At the DFT (r2SCAN) level, BaAg$_2$HfF$_8$ (space group #10) shows a per-atom electron population of the occupied F(2p) states of 5.7 and a fluorine 2p band centre (filled states only, valence band top at zero) of -4.13 eV. At the hybrid DFT (HSE06) level, La$_6$AgAuO$_{12}$ (space group #12) shows a lattice parameter along the a axis of 7.916 Å, a b-axis lattice constant of 11.47 Å, a lattice parameter c of 7.180 Å, a ρ$_{calc}$ of 7.157 g/cm³, a mean distance to the closest neighbouring atom of 2.171 Å and a ∠(a, c) of the conventional cell of 108.8 degrees. According to DFT (r2SCAN), CaAu$_4$In (space group #63) has a mean Bader basin volume V$_{Bader}$ of Ca of 13.1 Å3, a mean Bader basin volume V$_{Bader}$ of Au of 23.1 Å3 and a mean Bader basin volume V$_{Bader}$ of In of 19.8 Å3. According to PBEsol+DMFT at 600 K with a fixed double counting, Ni8Pt3Zn (space group P4/mmm) (double counting: fixed, kelvin: 600) has a magnetic-ion PDOS normalized to the total DOS at the poorer DMFT gap edge (0 when the gap is absent or determined by a wide band) of 0.00 %. At the PET-OMat-S (machine-learned potential) level, AgMgInS$_3$ (space group #8) shows a wavenumber of the lowest-lying optical phonon at the Brillouin zone centre (negative if imaginary) of 39.48 cm-1. According to DFT (r2SCAN), iron trialuminide (space group #136) has an atomic volume of 15.2 Å3/atom. At the r2SCAN+rVV10 level, Sn2GeO6 (space group P4222) shows a ρ$_{calc}$ of 5.95 g/cm³ and a crystal binding energy relative to isolated atoms of 4.85 eV atom⁻¹. According to DFT (PBEsol), ScPtAl (space group #62) has a near-Fermi-level density of states (DOS, window half-width ≈ 0.4 eV) of 0.526 states/eV per atom, a Hill shear modulus of 35.21 GPa, a Young's modulus E in the Hill approximation of 97.15 GPa, a Poisson's ratio ν$_H$ in the Hill approximation of 0.380, a polycrystalline longitudinal sound velocity of 4.591 km s⁻¹ and a shear sound speed (polycrystalline) of 2.022 km s⁻¹. At the DFT (r2SCAN) level, amorphous Si36Zn34B30 oxide (remark: a learned potential made the glass) shows a zero-frequency dielectric constant of 6.235. According to r2SCAN+rVV10, niobium ditelluride (space group #42) has a spectral width of the hyperbolic regime of 0.04 eV and a mean imaginary dielectric constant ε₂ due to interband transitions at wavelengths of 800 to 2500 nm of 7.5. At the r2SCAN+U level, KBa$_2$Cr$_2$F$_{11}$ (space group #139) shows a magnetic moment per atom of 0.00 μ_B/atom. According to DFT (r2SCAN), Ir6TaSc (space group P4/mmm, tetragonal) has a D(E$_F$) of 0.71 per eV per atom. According to DFT (PBEsol), Sr4CdHgAs4 (space group Cm) (-1% biaxial strain in the (001) plane) has a computed energy gap of 0.27 eV. According to DFT (r2SCAN), V$_2$Se (space group #12) has a formation enthalpy of -0.59 eV atom⁻¹. According to r2SCAN+rVV10, K$_3$NdY$_2$Se$_6$ (space group #12) has an atomic volume of 29.2 Å3/atom. According to DFT (r2SCAN), Sc$_2$Pt$_2$GaAl$_3$ (space group #8) has an elastic stiffness C44 of 98.6 GPa, an elastic stiffness C55 of 72.7 GPa, an elastic stiffness C66 of 52.1 GPa, an elastic stiffness C15 of -1.2 GPa, an elastic stiffness C25 of 3.2 GPa and an elastic stiffness C35 of 0.2 GPa. At the r2SCAN+rVV10 with HSE06 band edges level, a Te vacancy in Ag$_2$Al$_2$Te$_3$S (space group #5) (2a site, fractional coordinates 0, 0.7, 0, growth limit where the defect forms most readily) shows an E$_{form}$ (E$_F$ at midgap) of 2.21 eV. At the DFT (r2SCAN) level, cotunnite-type CaH2 (space group Pnma) shows an atomic volume of 11.8 Å3/atom. Experiment gives CaH2 (Pnma) a volume of 12.25 Å³/atom (150 K, diffraction). According to DFT (r2SCAN), Zr$_7$Ir$_2$Te$_2$ (space group #44) (spin-paired calculation) has a ρ$_{calc}$ of 8.68 g/cm³, a crystal binding energy relative to isolated atoms of 6.12 eV atom⁻¹ and an electronic density of states at the Fermi level N(E$_F$) of 0.878 per eV per atom. According to DFT (r2SCAN), aluminum sulfide (110) (space group #141) (terminated by half a plane of Al, with Al$_3$S$_6$ beneath, from the bulk band edges) has a surface EA of 4.16 eV. According to MS2, GaAlPAs (space group #25) (biaxial ε$_∥$ = -1%, (001) plane) has a computed direct band gap of 1.810 eV. At the DFT (r2SCAN) level, ScZrCu (space group #69) shows a CIELAB lightness L* of 83, a CIE a* of 4, a yellowness (b*) of 8 and a colour coordinate C* (CIELAB) of 9. According to hybrid DFT (HSE06), Ti$_3$MoWAl (space group #139) has a near-Fermi-level density of states (DOS, window half-width ≈ 0.4 eV) of 0.721 states/eV per atom. According to DFT (r2SCAN), CaNi$_2$Rh$_3$ (space group #191) has a ρλ along the worst axis of 9.23 ×10⁻¹⁶ Ω m².